Computed values

1. KTlSi (P-6m2): hybrid DFT (HSE06) calculated band gap 0.00 eV
2. RbCd2BO3Br2 (R32): DFT (r2SCAN) lowest optical-branch frequency at the BZ center (negative for an imaginary mode) 21.60 1/cm, mean clamped-ion dielectric constant 2.535, n∞ (orientational average) 1.592
3. Ba₂Al (C2/m): r2SCAN+rVV10 magnetic moment 0.23 μB/atom
4. Sr₂GaGeN (P2₁/m), Si atom occupying a Ga lattice site: hybrid DFT (HSE06) E(1+/0) - E_VBM 0.47 eV, E_CBM - E(1+/0) 0.02 eV
5. MgHg3Se4 (P-43m), interstitial Se, in the growth that favours it most: r2SCAN+rVV10 with HSE06 band edges (remark: further charges may be stable) E_f(q = +4, EF = E_VBM) 0.54 eV, E_f(q = +3, EF = E_VBM) 0.66 eV, E_f(q = +2, EF = E_VBM) 0.72 eV, E_f(q = +1, EF = E_VBM) 0.99 eV, E_f(q = 0, EF = E_VBM) 1.30 eV
6. GaSn₂Sb (I-42d): r2SCAN+rVV10 principal component of the electric field gradient at the antimony site -0.09 ×10²¹ V/m², ηQ(Sb) 0.00, abs(CQ) for Sb 1.23 MHz, highest NQR transition frequency for Sb 0.370 MHz
7. AgCuCoSn (Pmmm): hybrid DFT (HSE06) mean atomic volume 14.9 Å³ per atom
8. CaY3Ag2 (Pmc21): DFT (r2SCAN) average Bader charge of Ca 1.28 e, average Bader charge of Y 1.29 e, average Bader charge of Ag -2.58 e
9. Y₄SiAsTe₂ (P2/m): r2SCAN+rVV10 C11 132 GPa, C12 35.0 GPa, C13 47.7 GPa, C22 131 GPa, C23 47.9 GPa, C33 115 GPa
10. Lu4SnC2Bi (P-6m2), on the lattice of Lu4SnC2Sb: PET-OMat-S (machine-learned potential) lowest optical-branch frequency at the BZ center (negative for an imaginary mode) 37.70 1/cm
11. enargite Cu₃AsS₄: DFT (r2SCAN) formation energy per atom -0.28 eV/atom [experimental value: formation enthalpy -172.2 kJ/mol (powder, 298 K, EMF)]
12. CoIn₈ (P-62m): DFT (r2SCAN) (remark: the magnetic order is undecided) magnetic moment 0.00 μB/atom
13. Y₂Rh₂Co (Immm), pressurized to 15 GPa: MS1 DOS near EF (about ±0.2 eV) 0.575 states/eV per atom, spin polarization near the Fermi level -10.83 %, largest local spin magnetic moment μ_spin 1.749 Bohr magnetons
14. Cr (chromium metal) (Im-3m), +0.5% (001) biaxial strain: TPSS calculated band gap 0.00 eV [experimental value: unstrained Cr (bcc, Im-3m): band gap 0 eV (a metal, no gap)]
15. TaTeI₃ (C2/c): hybrid DFT (HSE06) magnetic moment 0.00 μB/atom
16. BaAs3 (C2/m): MS0 DOS near EF (about ±0.2 eV) 0.036 states/eV per atom
17. CaSe₂O₅ (calcium diselenite) (Pbca), O vacancy, 8c site at fractional coordinates (0.24, 0.13, 0.77), growth optimized for forming this defect: r2SCAN with HSE06 band edges (remark: further charges may be stable) E_f(q = +2, EF = E_VBM) -1.68 eV, E_f(q = +1, EF = E_VBM) -0.43 eV, E_f(q = 0, EF = E_VBM) 1.08 eV
18. RhVO₄ (rhodium vanadate) (I4₁md), (3 1 0)-oriented surface: DFT (r2SCAN) (remark: may be polar) E_surf 1.07 J/m^2
19. Ti₈MnSn₂ (Immm): DFT (r2SCAN) plasma frequency 1.80 eV, Fermi-surface rms average of vF 1.92 ×10⁵ m/s, resistivity–mean free path product (ρλ) 32.3 ×10⁻¹⁶ Ω m², plasma frequency along the direction where it is lowest 1.47 eV, maximum plasma frequency 2.29 eV, electrical resistivity times electron mean free path (ρ·λ) for transport along the best axis 22.0 ×10⁻¹⁶ Ω m²
20. Ba₂CaNbS₆ (C2/m): SevenNet-0 (machine-learned potential) (remark: without LO-TO splitting) top zone-centre optical mode 394 1/cm
21. Y2Zn3Ga4Al (P-4m2): DFT (r2SCAN) C11 141 GPa, C12 54.4 GPa, C13 54.1 GPa, C33 172 GPa, C44 54.4 GPa, C66 52.8 GPa
22. cubic lutetia: DFT (r2SCAN) highest infrared-active longitudinal optical mode frequency 617 1/cm
23. Rb₂UPu₂Se₆ (C2/m): r2SCAN+rVV10 energy above hull (E_hull) 8 meV atom⁻¹, energy of cohesion 4.58 eV/atom, mass density 6.10 g/cm^3, formation energy per atom including spin-orbit coupling -1.725 eV/atom
24. Ba₈IrPt₂ (C2/m): DFT (r2SCAN) electron occupation of the 5p subshell per barium atom 6.0, band center ε_5p − EF of occupied Ba states -14.09 eV, electron occupation of the 5d subshell per iridium atom 8.9, band center ε_5d − EF of occupied Ir states -1.57 eV, electron occupation of the 5d subshell per platinum atom 9.5, band center ε_5d − EF of occupied Pt states -2.80 eV